Calculated properties

## MnHfH6 (space group R-3m)
r2SCAN+rVV10 results
atomic volume: 6.5 Å^3/atom

## In2AlN3 (space group P-3m1)
r2SCAN+D4 results
atomic volume: 11.1 Å^3/atom

## InSnBi (space group I4mm)
r2SCAN+rVV10 results
atomic volume: 27.9 Å^3/atom

## CaCr2S4 (space group Imma)
r2SCAN meta-GGA results
atomic volume: 19.5 Å^3/atom

## Cs2Np2Se5 (space group Cmce)
r2SCAN+rVV10 results
atomic volume: 30.7 Å^3/atom

## MnNi7 (space group Fm-3m), -1.5% biaxial strain in the (001) plane
MACE-MPA-0 (machine-learned potential) results
atomic volume: 11.0 Å^3/atom

## SbSO (space group I4/mmm), at 2 GPa
GGA-PBEsol results
atomic volume: 16.6 Å^3/atom

## Pt2CuAl3 (space group P-3m1)
DFT-LDA results
atomic volume: 13.6 Å^3/atom

## ScAl2Ge2 (space group P-3m1)
r2SCAN meta-GGA results
atomic volume: 19.2 Å^3/atom

## ZnIn2SnP4 (space group I-4)
r2SCANh results
atomic volume: 24.0 Å^3/atom

## TaWS5 (space group C2/c), P = 3 GPa
PET-OMat-S (machine-learned potential) results
atomic volume: 21.2 Å^3/atom

## A-type Lu2O3 (space group P-3m1)
r2SCAN meta-GGA results
atomic volume: 12.8 Å^3/atom
expt.: Lu2O3 (I213): volume 13.94 Å³/atom (diffraction)

## orthorhombic Ag2SO4
vdW-DF2 results
atomic volume: 15.1 Å^3/atom
expt.: volume 13.40 Å³/atom (diffraction)

## Mn6SiB2 (space group Immm)
r2SCAN meta-GGA results
atomic volume: 10.5 Å^3/atom

## TiB3 (space group R-3m)
r2SCAN meta-GGA results
atomic volume: 8.5 Å^3/atom

## CdHg2ZnS4 (space group I-42m)
r2SCAN+rVV10+SOC results
atomic volume: 23.6 Å^3/atom

## Ga3PAs2 (space group I-4m2), -1.2% biaxial strain in the (001) plane
vdW-DF-cx results
atomic volume: 22.3 Å^3/atom

## ordered Ge0.625Si0.375 (space group R3m), ε_[11-20] = +2.4%, uniaxial
PET-OMAD-S (machine-learned potential) results
atomic volume: 21.8 Å^3/atom

## Sc2MgPt2 (space group Immm)
r2SCAN meta-GGA results
atomic volume: 18.8 Å^3/atom

## Hf4CN2 (space group C2/m)
r2SCAN meta-GGA results
atomic volume: 13.6 Å^3/atom

## LaPdAg2 (space group Cmcm)
r2SCAN meta-GGA results
atomic volume: 21.6 Å^3/atom

## MoMnIrNi (space group Pmmm)
r2SCAN meta-GGA results
remark: doubtful
atomic volume: 13.2 Å^3/atom

## Sr3WO6 (space group P21/c)
r2SCAN meta-GGA results
atomic volume: 14.8 Å^3/atom

## TaPd6Te (space group P4/mmm)
r2SCAN meta-GGA results
atomic volume: 16.2 Å^3/atom